Simulation summary

* ZnO (zinc oxide) (space group No. 216), P = 6 GPa: PET-OMAD-S (machine-learned potential) mean linear thermal expansion coefficient at 300 K 1.108 10⁻⁶/K, mean Grüneisen parameter at 300 K 0.195, heat capacity at constant pressure at 300 K 39.50 J/(mol K), entropy at 298.15 K 45.22 J/(mol K); vs lab value: ZnO (P63mc) at ambient pressure: Grüneisen parameter = 0.81, standard entropy = 10.4 cal/(mol K) (298 K, heat capacity integration); ZnO (hexagonal, P63mc) at ambient pressure: linear thermal expansion coefficient = 5.9 10⁻⁶/K (298 to 773 K); ZnO (wurtzite, P63mc) at ambient pressure: heat capacity = 40.2 J/(mol K) (298 K)
* B4AsN3 (space group No. 215): DFT (LDA) mean linear thermal expansion coefficient at 300 K 3.589 10⁻⁶/K, mean Grüneisen parameter at 300 K 1.117, heat capacity at constant pressure at 300 K 99.12 J/(mol K), entropy at 298.15 K 57.952 J/(mol K)
* zinc-blende cadmium selenide (CdSe): DFT-PBEsol mean linear thermal expansion coefficient at 300 K 3.824 10⁻⁶/K, mean Grüneisen parameter at 300 K 0.426, heat capacity at constant pressure at 300 K 48.18 J/(mol K), entropy at 298.15 K 86.06 J/(mol K); vs lab value: CdSe (P63mc): linear thermal expansion coefficient = 3.8 10⁻⁶/K (300 K), heat capacity = 48.8 J/(mol K) (300 K); CdSe (α, P63mc): standard entropy = 84.5 J/(mol K) (single crystal, 298.15 K, vapour pressure)
* Ta (space group Im-3m): DFT-PBEsol mean linear thermal expansion coefficient at 300 K 6.644 10⁻⁶/K, mean Grüneisen parameter at 300 K 1.753, heat capacity at constant pressure at 300 K 25.42 J/(mol K), entropy at 298.15 K 41.15 J/(mol K); vs lab value: linear thermal expansion coefficient = 6.5 10⁻⁶/K (at STP), Grüneisen parameter = 1.75 (bcc), heat capacity = 25 J/(mol K) (273 to 373 K), standard entropy = 41.5 J/(mol K) (298.15 K, evaluated compilation)
* rock-salt calcium oxide (CaO): DFT-PBEsol mean linear thermal expansion coefficient at 300 K 11.90 10⁻⁶/K, mean Grüneisen parameter at 300 K 1.601, heat capacity at constant pressure at 300 K 42.90 J/(mol K), entropy at 298.15 K 40.28 J/(mol K); vs lab value: linear thermal expansion coefficient = 13.1 10⁻⁶/K (NaCl type, 273 to 573 K), Grüneisen parameter = 1.35 (300 K), heat capacity = 42 J/(mol K) (single crystal, 298 K), standard entropy = 38.1 J/(mol K) (cubic, 298 K)
* ordered Na0.75Li0.25 (space group No. 225): PET-OMAD-S (machine-learned potential) (remark: doubtful) mean linear thermal expansion coefficient at 300 K 56.21 10⁻⁶/K, mean Grüneisen parameter at 300 K 1.216, heat capacity at constant pressure at 300 K 25.77 J/(mol K), entropy at 298.15 K 44.14 J/(mol K)
* B2 cobalt aluminide (CoAl): PET-OMAD-S (machine-learned potential) mean linear thermal expansion coefficient at 300 K 9.535 10⁻⁶/K, mean Grüneisen parameter at 300 K 1.626, heat capacity at constant pressure at 300 K 43.46 J/(mol K), entropy at 298.15 K 41.92 J/(mol K); vs lab value: standard entropy = 54.4 J/(mol K) (cubic, 298 K)
* Nb6SnSb (space group No. 200): DFT-PBEsol mean linear thermal expansion coefficient at 300 K 7.052 10⁻⁶/K, mean Grüneisen parameter at 300 K 1.736, heat capacity at constant pressure at 300 K 196.16 J/(mol K), entropy at 298.15 K 265.44 J/(mol K)
* half-Heusler ScPdSb: PET-OMAD-S (machine-learned potential) mean linear thermal expansion coefficient at 300 K 10.01 10⁻⁶/K, mean Grüneisen parameter at 300 K 1.611, heat capacity at constant pressure at 300 K 72.06 J/(mol K), entropy at 298.15 K 103.68 J/(mol K)
* NaLi2Co3O6 (space group No. 12): PET-OMAD-S (machine-learned potential) mean linear thermal expansion coefficient at 300 K 8.045 10⁻⁶/K, mean Grüneisen parameter at 300 K 0.995, heat capacity at constant pressure at 300 K 221.6 J/(mol K), entropy at 298.15 K 169.2 J/(mol K)
* Ru (space group Fm-3m): PET-OMAD-S (machine-learned potential) mean linear thermal expansion coefficient at 300 K 7.383 10⁻⁶/K, mean Grüneisen parameter at 300 K 2.480, heat capacity at constant pressure at 300 K 23.89 J/(mol K), entropy at 298.15 K 30.33 J/(mol K); vs lab value: Ru (close-packed hexagonal, P63/mmc): standard entropy = 6.82 cal/(mol K); Ru (hcp, P63/mmc): linear thermal expansion coefficient = 6.4 10⁻⁶/K, heat capacity = 24.1 J/(mol K) (at 0 or 20 C, source inconsistent)
* hcp magnesium (Mg): PET-OMAD-S (machine-learned potential) mean linear thermal expansion coefficient at 300 K 25.30 10⁻⁶/K, mean Grüneisen parameter at 300 K 1.547, heat capacity at constant pressure at 300 K 24.32 J/(mol K), entropy at 298.15 K 31.43 J/(mol K); vs lab value: linear thermal expansion coefficient = 25.4 10⁻⁶/K (293 K, selected literature value), Grüneisen parameter = 1.51 (hexagonal, 298 K), heat capacity = 24.89 J/(mol K) (near room temperature), standard entropy = 32.68 J/(mol K) (298.15 K)
* Mg3TiB8 (space group No. 191): DFT-PBEsol mean linear thermal expansion coefficient at 300 K 7.300 10⁻⁶/K, mean Grüneisen parameter at 300 K 1.303, heat capacity at constant pressure at 300 K 192.5 J/(mol K), entropy at 298.15 K 133.2 J/(mol K)
* Na (space group Im-3m), at 2 GPa: PET-OMAD-S (machine-learned potential) mean linear thermal expansion coefficient at 300 K 32.41 10⁻⁶/K, mean Grüneisen parameter at 300 K 1.076, heat capacity at constant pressure at 300 K 25.10 J/(mol K), entropy at 298.15 K 44.31 J/(mol K); vs lab value: Na (Im-3m) at ambient pressure: linear thermal expansion coefficient = 71 10⁻⁶/K (253 to 373 K), heat capacity = 28.41 J/(mol K) (298 K), standard entropy = 51.2 J/(mol K) (298 K); Na (bcc, Im-3m) at ambient pressure: Grüneisen parameter = 1.25
* MoW3 (space group Fm-3m): PET-OMAD-S (machine-learned potential) mean linear thermal expansion coefficient at 300 K 5.215 10⁻⁶/K, mean Grüneisen parameter at 300 K 1.786, heat capacity at constant pressure at 300 K 95.28 J/(mol K), entropy at 298.15 K 130.16 J/(mol K)
* rock-salt TaC (space group Fm-3m), at 2.5 GPa: PET-OMAD-S (machine-learned potential) mean linear thermal expansion coefficient at 300 K 6.280 10⁻⁶/K, mean Grüneisen parameter at 300 K 2.142, heat capacity at constant pressure at 300 K 37.00 J/(mol K), entropy at 298.15 K 46.72 J/(mol K); vs lab value: TaC (Fm-3m) at ambient pressure: heat capacity = 36.72 J/(mol K) (298 K, quoted from the NIST Chemistry WebBook), standard entropy = 42.37 J/(mol K) (298 K); TaC (fcc, Fm-3m) at ambient pressure: linear thermal expansion coefficient = 6.29 10⁻⁶/K